Computed values

With DFT-r2SCAN, we obtain for orthorhombic Co₂PdAuGe₂ (space group Amm2) a formation energy per atom of 0.01 eV atom⁻¹.

With r²SCAN+rVV10, we obtain for monoclinic CsBeCl₃ (space group C2/m) (at 300 kelvin) an a-axis κ_ph within one 100 nm crystallite of 0.50 W/m-K, a lattice contribution to the thermal conductivity along b within one grain of size 100 nm of 0.59 W/m-K and a lattice thermal conductivity along the c axis within a single 100 nm grain of 0.42 W/m-K.

Calculations on orthorhombic La₄MnSn₈ (space group Pmm2) with DFT-r2SCAN yield an atomic volume of 28.9 Å³/atom.

With DFT-r2SCAN, we obtain for L12 Pt₃Pd an atomic volume of 15.2 Å³/atom.

With r²SCAN+rVV10, we obtain for monoclinic SnGeSe₂ (space group P2₁/m) a calculated energy gap of 0.80 eV.

Calculations on L10 FePt (space group P4/mmm) with B3LYP yield a formation energy per atom of -0.46 eV atom⁻¹. In experiments on it, the formation enthalpy is -45.9 kJ/mol.

With r²SCAN+SOC, we obtain for orthorhombic BaSrAu₂P₂ (space group Pmm2) (periodic 2/2 multilayer) a density of states within about 0.4 eV of the Fermi energy of 0.200 states/eV per atom.

With r²SCAN + SOC, we obtain for p-type carriers in wurtzite InP a peak τ-scaled power factor σS²/τ at 300 K of 7.0 ×10¹⁰ W/(m K² s), a peak τ-scaled power factor σS²/τ at 600 K of 24 ×10¹⁰ W/(m K² s) and a peak τ-scaled power factor σS²/τ at 900 K of 47 ×10¹⁰ W/(m K² s).

With DFT-r2SCAN, we obtain for orthorhombic LaPdAl₄ (space group Cmcm) a g(E_F) of 0.33 per eV per atom.

With r²SCAN+rVV10, we obtain for monoclinic CsTc₃Se₄Br₂ (space group P2₁/c) a number of electrons in occupied 5p states per Cs atom of 6.0, an occupied Cs 5p band center relative to the valence band maximum of -7.73 eV, a number of electrons in occupied 4d states per Tc atom of 5.8, an occupied Tc 4d band center relative to the valence band maximum of -2.87 eV, a number of electrons in occupied 4p states per Se atom of 4.3 and an occupied Se 4p band center relative to the valence band maximum of -2.83 eV.

Calculations on tetragonal Ta₂Ru₃ (space group I4/mmm) with DFT-r2SCAN yield an imaginary part of the interband dielectric function at 3 eV of 27 and an imaginary part of the interband dielectric function at 5 eV of 15.

Calculations on tetragonal CrGe₂ (space group I4/mmm) with DFT (LDA) (remark: without LO-TO splitting) yield a highest phonon wavenumber at q = 0 (without LO–TO splitting) of 283 cm-1.

Calculations on hexagonal Hf₆Ga₂Al (space group P-62m) with DFT-r2SCAN yield a worst-axis ρ_0λ of 47.0 ×10⁻¹⁶ Ω m².

Calculations on Ga-site Zr neighboring Ga-site Hf (Zr_{Ga}–Hf_{Ga}) in beta-Ga₂O₃ (space group C2/m) with DFT-HSE06 yield a binding energy of the complex (positive = bound) for Hf_{Ga} (q = +1) + Zr_{Ga} (q = +1) -> (Hf_{Ga}-Zr_{Ga}) (q = +2) of -0.28 eV.

Calculations on triclinic Ag₄Ga₄Se₃S₅ (space group P1) with rev-vdW-DF2 (remark: doubtful: it includes the strain energy of another functional's geometry) yield a formation energy per atom of -0.50 eV atom⁻¹.

Calculations on monoclinic CsKTiSe₃ (space group C2/m) with r²SCAN+rVV10 yield a number of electrons in occupied 5p states per Cs atom of 6.0, an occupied Cs 5p band center relative to the valence band maximum of -7.56 eV, a number of electrons in occupied 3p states per K atom of 6.0, an occupied K 3p band center relative to the valence band maximum of -12.99 eV, a number of electrons in occupied 3d states per Ti atom of 2.7 and an occupied Ti 3d band center relative to the valence band maximum of -1.59 eV.

With DFT-PBEsol, we obtain for Pb substituting for Ag (site 2 of 2) in Ag3NbSe2Te2 (space group Cmm2) (1 in 12) an energy of substitution of 1.10 eV.

Calculations on R-3m PtCoO2(01-12) on I-42d ZnGeAs2(101) with r²SCAN+rVV10 (remark: this method failed a lab check: work of separation) yield an ideal work of separation (W_sep) of 1.32 J/m².

With r²SCAN+D3(BJ), we obtain for InSiTe3 (space group P-31m) (+0.8% biaxial strain in the (0001) plane) an atomic volume of 31.6 Å³/atom.

Calculations on Sc4AgAl12 (space group Im-3m) with DFT-r2SCAN yield a formation energy per atom of -0.38 eV atom⁻¹.

Calculations on tetragonal In₂SbP (space group I-42d) with r²SCAN+rVV10 yield an atomic volume of 29.7 Å³/atom.

With DFT-r2SCAN, we obtain for CuCrHfS4 (space group Imma) an occupied S 3p band center relative to the valence band maximum of -3.62 eV.

With DFT-r2SCAN, we obtain for tetragonal Rh₆IrCu (space group P4/mmm) a ħω_p of 5.64 eV, a √⟨v_F²⟩ of 3.55 ×10⁵ m/s, a bulk resistivity × electron mean free path of 6.16 ×10⁻¹⁶ Ω m², a minimum plasma frequency of 4.92 eV, a highest plasma frequency ω_p in any direction of 5.96 eV and a ρ × λ (best axis) of 5.62 ×10⁻¹⁶ Ω m².

With PET-OMat-S (machine-learned potential), we obtain for monoclinic HfTaNbWC₄ (space group Cm) a transverse acoustic velocity v_T in polycrystalline form of 3.726 km/s and a Debye temperature from elastic constants of 547.8 K.

Calculations on antisite N on the Al sublattice (N_{Al}) in CuAu-ordered GaAlN₂ with r²SCAN with HSE06 band edges yield a (-1/-2) thermodynamic transition level above the valence band edge of 4.03 eV and a (-1/-2) thermodynamic transition level below the conduction band edge of 0.14 eV.

With PET-OMat-S (machine-learned potential), we obtain for Ta2Ru7Co (space group P3m1) (remark: without LO-TO splitting) a highest phonon wavenumber at q = 0 (without LO–TO splitting) of 250 cm-1.

With DFT-r2SCAN, we obtain for monoclinic HfTiNb (space group C2/m) an imaginary part of the interband dielectric function at 3 eV of 18 and an imaginary part of the interband dielectric function at 5 eV of 8.9.

Calculations on orthorhombic K₂Ga₂As₂O₇ (space group Imm2) with DFT-r2SCAN yield an absolute value of eQV_zz/h at the arsenic nucleus of 185 MHz and a highest NQR transition frequency for As of 92.8 MHz.

Calculations on tetragonal Ba₃In₂O₅Te (space group P4/mmm) with DFT-r2SCAN yield a band gap pressure coefficient of 101 meV/GPa, a calculated band-gap deformation potential dE_g/d ln V of -7.23 eV, a calculated logarithmic volume derivative of the minimum direct bandgap of -7.23 eV and an incompressibility K of 71.8 GPa.

With DFT-r2SCAN, we obtain for orthorhombic Ga₅Sb₂AsTe₃ (space group Pmm2) a ρ of 5.412 g/cc, a mean nearest-neighbour distance of 2.561 Å, a lattice parameter a of 4.215 Å, a unit-cell edge length b of 12.73 Å, a length of lattice vector c of 6.004 Å and an avg. 1NN shell distance (Te site) of 2.647 Å.

With r²SCAN+U+rVV10, we obtain for monoclinic FeCr₂O₈(NO₂) (space group C2/m) an EFG V_zz (Fe) of 1.57 ×10²¹ V/m², a η_Q(Fe) of 0.10, an EFG V_zz (Cr) of 1.12 ×10²¹ V/m², a η_Q(Cr) of 0.01, an absolute value of eQV_zz/h at the chromium nucleus of 4.08 MHz and a highest NQR transition frequency for Cr of 2.04 MHz.

Calculations on a neutral Nb vacancy defect (Vac_{Nb}) in monoclinic NbTeBr₃ (space group P2/c) (relative to the pure elements, supercell of 40 atoms) with rVV10 yield a defect formation energy of 3.28 eV.